{"compound": "C6H6In2I2Se4", "space_group": "P-1", "system": "at 1 GPa", "method": "rVV10", "remark": "doubtful", "hole effective mass (harmonic mean over directions) [m_e]": 1.214}
{"compound": "K2NiBr5", "space_group": "I4mm", "method": "PBEsol", "remark": "doubtful: the gap is so narrow that the bands may be inverted", "hole effective mass (harmonic mean over directions) [m_e]": 2.789}
{"compound": "ordered Al0.5In1.5S3", "space_group": "No. 8", "method": "mBJ", "remark": "doubtful", "hole effective mass (harmonic mean over directions) [m_e]": 1.142}
{"compound": "ordered Cd0.2Zn0.8S0.4Se0.6", "space_group": "No. 160", "method": "r²SCAN-L", "hole effective mass (harmonic mean over directions) [m_e]": 0.318}
{"compound": "Cd2MgSe2Te", "space_group": "No. 156", "method": "LDA", "hole effective mass (harmonic mean over directions) [m_e]": 0.237}
{"compound": "ordered NaSrZn0.5Hg0.5Bi", "space_group": "No. 115", "system": "3 + 3 superlattice", "method": "PBEsol", "remark": "doubtful: the gap is so narrow that the bands may be inverted", "hole effective mass (harmonic mean over directions) [m_e]": 0.236}
{"compound": "CaCdC2N4", "space_group": "No. 166", "system": "1 + 1 superlattice", "method": "LAK", "hole effective mass (harmonic mean over directions) [m_e]": 0.925}
{"compound": "AgAuS", "space_group": "P21/m", "method": "r²SCAN+D3(BJ)", "hole effective mass (harmonic mean over directions) [m_e]": 0.199}
{"compound": "carbon disulphide", "space_group": "No. 64", "system": "at 1 GPa", "method": "LDA", "hole effective mass (harmonic mean over directions) [m_e]": 0.798}
{"compound": "AlPOTeSe2", "space_group": "No. 1", "method": "LDA", "hole effective mass (harmonic mean over directions) [m_e]": 0.988}
{"compound": "ordered Mg0.5Hg0.5Se0.5Te0.5", "space_group": "No. 160", "method": "PBEsol+D3(BJ)", "hole effective mass (harmonic mean over directions) [m_e]": 0.115}
{"compound": "MgSiCl6", "space_group": "No. 148", "method": "r²SCAN-L", "hole effective mass (harmonic mean over directions) [m_e]": 1.115}
{"compound": "Ca6SeTe5", "space_group": "No. 12", "method": "r2SCAN", "hole effective mass (harmonic mean over directions) [m_e]": 0.366, "Hill-averaged shear modulus G_H [GPa]": 27.58, "Young's modulus (Voigt–Reuss–Hill average) [GPa]": 67.71, "isotropic Poisson ratio (VRH)": 0.228, "longitudinal wave velocity of the polycrystalline aggregate [km/s]": 4.314, "transverse sound velocity v_t of the polycrystalline aggregate [km/s]": 2.562}
{"compound": "CdGe2Br6", "space_group": "No. 12", "method": "rVV10", "hole effective mass (harmonic mean over directions) [m_e]": 1.045, "Hill-averaged shear modulus G_H [GPa]": 9.44, "Young's modulus (Voigt–Reuss–Hill average) [GPa]": 24.65, "isotropic Poisson ratio (VRH)": 0.306}
{"compound": "tungsten(IV) selenide", "space_group": "No. 187", "system": "+3% biaxial strain in the (0001) plane", "method": "TM", "hole effective mass (harmonic mean over directions) [m_e]": 0.813, "experiment": "WSe2 (monolayer, P63/mmc): hole mass 0.45 m_e (monolayer, temperature dependence of Shubnikov-de Haas oscillation amplitude)"}
{"compound": "CdHfN2", "space_group": "No. 166", "method": "HSE06", "remark": "doubtful", "hole effective mass (harmonic mean over directions) [m_e]": 0.559}